We ran r2SCAN+rVV10 on monoclinic SrSbS3 (space group C2/m) and found that its theoretical minimum direct band gap with spin-orbit coupling is 0.77 eV. When TaIrCu (space group Imm2) is calculated with SOGGA, the DOS within ~0.2 eV of EF is 0.525 states/eV per atom, the average electron speed at the Fermi level is 4.662 10⁵ m/s, the isotropically averaged Drude plasma energy is 4.878 eV and the ρ × λ (directional average) is 11.02 10⁻¹⁶ Ω m². We ran r2SCAN+rVV10 on amorphous Si-N (39 at.% N, balance Si, mass density 2.563 g cm⁻³) (remark: a learned potential made the glass) and found that its elastic modulus (E) is 172 GPa, its average number of nearest neighbors per atom is 3.56, its average distance between bonded atoms is 1.969 Å, its energy of formation is -0.597 eV atom⁻¹ and its p is -2.9 GPa. When the (010) facet of orthorhombic BeZnSe2 (space group Pmc2_1) (thickness t = 13.2 Å) is calculated with GGA-PBEsol, the surface energy γ is 0.45 J m⁻². We ran r2SCAN+rVV10 on orthorhombic Y4SiTe3 (space group Cmmm) and found that its shear modulus G is 39.9 GPa, its elastic modulus (E) is 99.8 GPa, its Poisson's coefficient ν is 0.25, its mass per unit volume is 5.65 g/cm3, its bulk modulus −V(∂P/∂V) is 66.4 GPa and its universal anisotropy factor AU is 1.1. When triclinic Cr2Ir2CoNi (space group P-1) (periodic 2/2 multilayer) is calculated with MACE-MPA-0 (machine-learned potential), the cell volume per atom is 12.2 A^3/atom. We ran r2SCAN+U on the (100) surface of GdVO3 (space group Pnma) (ending in 2 O over Gd, from the bulk band edges) and found that its conduction band minimum below the vacuum level is 3.22 eV. In the lab, Mg0.25Zn0.75O (alloy, wurtzite, P63mc) shows a band gap of 3.8 eV (film, 300 K, optical absorption). When orthorhombic MgZn3O4 (space group Pmn2_1) is calculated with DD-r2SCANH with spin-orbit coupling, the theoretical band-gap energy is 4.40 eV. When MgLa2Zn (space group Fm-3m) is calculated with HSE, the min. optical phonon freq. at Γ (imag. as negative) is 89.17 cm-1. When rhombohedral YZrPSe (space group R3m) is calculated with r²SCAN, the imaginary part of the dielectric constant due to interband transitions at 3 eV is 6.1 and the imaginary part of the dielectric constant due to interband transitions at 5 eV is 9.5. When trigonal CsTl2I3 (space group P-3m1) is calculated with HSE06+BSE, the index of refraction n at a wavelength of 589 nm accounting for electron-hole attraction is 2.447. When hexagonal Sc3Pt2Sn3 (space group P-62m) is calculated with r²SCAN, the intensity reflection coefficient at 450 nm is 53 %, the intensity reflection coefficient at 550 nm is 54 %, the intensity reflection coefficient at 633 nm is 58 % and the intensity reflection coefficient at 650 nm is 58 %. We ran r²SCAN on tetragonal Fe4CoPt3 (space group I4/mmm) and found that its Fe atomic magnetic moment μ(Fe) is 3.23 Bohr magnetons and its Co atomic magnetic moment μ(Co) is 1.92 Bohr magnetons. We ran optB86b-vdW on tetragonal ZrTiGe2O8 (space group I-4) (+2.4% (001) biaxial strain, out-of-plane dimension fixed) and found that its hole effective mass (harmonic mean over directions) is 0.987 mₑ. We ran r²SCAN on tetragonal Rb5AgO2S (space group P4/mmm) (remark: doubtful) and found that its hole effective mass (harmonic mean over directions) is 2.161 mₑ. When the (10-10) facet of rhombohedral BaCu2Al (space group R-3m) (thickness t = 7.4 Å) is calculated with MACE-MPA-0 (machine-learned potential), the surface energy γ is 0.89 J m⁻².